{"compound": "hexagonal lanthanum oxide", "system": "F_O-V_O pair", "method": "DFT (r2SCAN)", "lowest energy found relative to the nearest pair (charge +3, 4.56 Å apart) [eV]": -0.17, "lowest energy found relative to the nearest pair (charge +3, 5.04 Å apart) [eV]": 0.00}
{"compound": "monoclinic RbKOHBr", "space_group": "P2_1/m", "method": "r²SCAN+rVV10", "electron density of states mass [m_e]": 0.41, "effective density of conduction states at 300 K [per cm³]": 6.6e+18, "distance to the next conduction band [eV]": 1.58, "hole mass [m_e]": 20, "hole density of states mass [m_e]": 26, "effective density of valence states at 300 K [per cm³]": 3.3e+21}
{"compound": "monoclinic CeTl4Se4", "space_group": "C2/m", "method": "r²SCAN with spin–orbit coupling", "valence spin splitting [meV]": 0.00, "valence spin splitting coefficient α [eV Å]": 0.00, "conduction spin splitting [meV]": 0.00, "conduction spin splitting coefficient α [eV Å]": 0.00}
{"compound": "Sr2CN2F2", "space_group": "P-3m1", "method": "hybrid DFT (HSE06)", "remark": "doubtful", "hole mass (harmonic mean over directions) [m_e]": 5.956}
{"compound": "monoclinic U2Lu3O10", "space_group": "C2/m", "method": "r²SCAN+U", "sizes of spin moments (with spin-orbit coupling, U) [μB]": 0.45, "net spin moment (with spin-orbit coupling) [μB per formula unit]": 0.87}
{"compound": "Pt4PdCu4", "space_group": "I4/mmm", "method": "hybrid DFT (HSE06)", "remark": "doubtful: it includes the strain energy of another functional's geometry", "energy of formation [eV per atom]": -0.15}
{"compound": "orthorhombic SnCu6Si", "space_group": "Pmm2", "method": "DFT (r2SCAN)", "volume [Å³ per atom]": 12.9}
{"compound": "rhombohedral Pt3Hg2O8", "space_group": "R-3m", "method": "DFT (r2SCAN)", "energy above hull [meV/atom]": 0.0, "cohesive energy [eV/atom]": 3.70, "density [g/cm³]": 10.63, "formation energy with spin-orbit coupling [eV/atom]": -0.587}
{"compound": "Y3ScAs4", "space_group": "P2/c", "method": "DFT (r2SCAN)", "states at the Fermi level [per eV per atom]": 0.080}
{"compound": "rhombohedral InCd6Sb4I3", "space_group": "R3", "method": "r²SCAN+rVV10", "energy above competing phases [meV/atom]": 34}
{"compound": "orthorhombic Al2TiO5 (010) on cubic GaAs (110)", "method": "r²SCAN+rVV10 with HSE06 band edges", "valence offset (film less substrate) [eV]": -3.70, "conduction offset (film less substrate) [eV]": -0.28}
{"compound": "orthorhombic NiPtCo5Fe5", "space_group": "Imm2", "method": "GAM", "net moment [μB per atom]": 2.04}
{"compound": "trigonal CdYCsBr6", "space_group": "P312", "method": "PBE0-1/3", "remark": "without LO-TO splitting", "top optical phonon [cm⁻¹]": 204}
{"compound": "orthorhombic Rb2ZnBr4 (rubidium tetrabromozincate)", "space_group": "Pnma", "system": "(001) slab, outermost layer Rb, subsurface 2 Br", "method": "r²SCAN+rVV10", "outer atoms move out from slab middle (Rb) [Å]": -0.12}
{"compound": "triclinic KPuS2O8", "space_group": "P-1", "method": "hybrid DFT (HSE06)", "computed band gap [eV]": 3.58}
{"compound": "orthorhombic Ag2RuMg8", "space_group": "Immm", "method": "DFT (r2SCAN)", "width of hyperbolic range [eV]": 0.00, "mean interband ε2 from 800 to 2500 nm": 40}
{"compound": "monoclinic TiZrHfSeS5", "space_group": "Cm", "method": "HSE06+D3(BJ)", "remark": "doubtful", "mean electron mass [electron masses]": 0.61}
{"compound": "orthorhombic Ga5Pd3La2", "space_group": "Ibam", "method": "DFT (r2SCAN)", "states at the Fermi level [per eV per atom]": 0.56}
{"compound": "sinoite (disilicon dinitride oxide)", "system": "V_O-H_i pair", "method": "hybrid DFT (HSE06)", "remark": "v_O–H_i(+3) is lower with its parts further apart", "binding energy (positive if they attract) (Fermi level at the valence band's top) [eV]": -1.81}
{"compound": "tetragonal AlAgSiSe4", "space_group": "I-4", "system": "V_Al, under the most favorable growth conditions for the defect", "method": "r²SCAN+rVV10 with HSE06 band edges", "remark": "further charges may be stable", "formation energy with Fermi level at valence band top (charge +3) [eV]": 1.86, "formation energy with Fermi level at valence band top (charge +2) [eV]": 1.67, "formation energy with Fermi level at valence band top (charge +1) [eV]": 1.96, "formation energy with Fermi level at valence band top (charge 0) [eV]": 2.44, "formation energy with Fermi level at valence band top (charge -1) [eV]": 2.83, "formation energy with Fermi level at valence band top (charge -2) [eV]": 4.25}
{"compound": "cubic La3Se4", "space_group": "I-43d", "method": "r²SCAN+rVV10", "interband ε2 (0.5 eV)": 6.0, "interband ε2 (0.75 eV)": 7.9, "interband ε2 (1 eV)": 5.8, "interband ε2 (1.25 eV)": 2.8, "interband ε2 (1.5 eV)": 2.5, "interband ε2 (2 eV)": 1.5}
{"compound": "amorphous Ti48Lu40Zr12 oxide", "method": "r²SCAN+rVV10", "remark": "a learned potential made the glass; this method failed its lab check; its conductivities tend to be low", "Allen-Feldman thermal conductivity (600 K) [W/(m K)]": 1.02}
{"compound": "tetragonal MoY2O6", "space_group": "P4_2/mnm", "method": "DFT (r2SCAN)", "volume [Å³ per atom]": 13.5, "lab value": "MoY2O6 (C2/c): volume 12.70 Å³/atom (diffraction)"}
{"compound": "trigonal Bi2CaSr2", "space_group": "P-3m1", "method": "r²SCAN with spin–orbit coupling", "remark": "The undoped crystal's own electrons and holes change the coefficient by 10 μV/K or more up to 10¹⁸ per cm³ at 600 K and up to 10¹⁹ at 900 K, and the second set's often at heavier doping and lower temperature too. Those values hang on the gap, and on giving electrons and holes the same relaxation time. r2SCAN usually makes a gap too narrow. HSE06 gives these bands a gap of 0.32 eV", "undoped conductivity over relaxation time (300 K) [×10¹⁸ per Ω m s]": 0.00037, "undoped conductivity over relaxation time (600 K) [×10¹⁸ per Ω m s]": 0.053, "undoped conductivity over relaxation time (900 K) [×10¹⁸ per Ω m s]": 0.38}
{"compound": "MnAl6C4", "space_group": "P-3m1", "system": "(0001) surface", "method": "DFT (r2SCAN)", "work function [eV]": 3.51}
{"compound": "fergusonite lutetium niobate", "space_group": "C2/c", "method": "DD-RSH-CAM", "computed band gap [eV]": 6.44}
{"compound": "orthorhombic Ti3B4", "space_group": "Immm", "method": "DFT (r2SCAN)", "volume [Å³ per atom]": 9.7}
{"compound": "orthorhombic Al4Ru3MnMg4", "space_group": "Immm", "method": "DFT (PBEsol)", "net moment [μB per atom]": 0.23}
{"compound": "orthorhombic PaFePb2O8", "space_group": "Cmmm", "method": "DFT (r2SCAN)", "energy above hull [meV/atom]": 81, "cohesive energy [eV/atom]": 5.17, "density [g/cm³]": 8.46, "formation energy with spin-orbit coupling [eV/atom]": -1.858}
{"compound": "ScRuCuIn", "space_group": "Pmmm", "method": "DFT (r2SCAN)", "absorption of a small sphere in water (400 to 700 nm) [μm²/μm³]": 14, "absorption of a small sphere in water (700 to 1350 nm) [μm²/μm³]": 7.2}
{"compound": "monoclinic Zn6Cu3Pd", "space_group": "P2_1/m", "method": "DFT (r2SCAN)", "states at the Fermi level per eV per atom of its element (Pd 4d)": 0.18, "states at the Fermi level per eV per atom of its element (Cu 3d)": 0.064, "states at the Fermi level per eV per atom of its element (Zn 3d)": 0.006}
{"compound": "Ba2AcPaAs4", "space_group": "P2/m", "method": "r²SCAN+rVV10", "energy above hull [meV/atom]": 18, "cohesive energy [eV/atom]": 4.88, "density [g/cm³]": 6.66, "formation energy with spin-orbit coupling [eV/atom]": -1.470}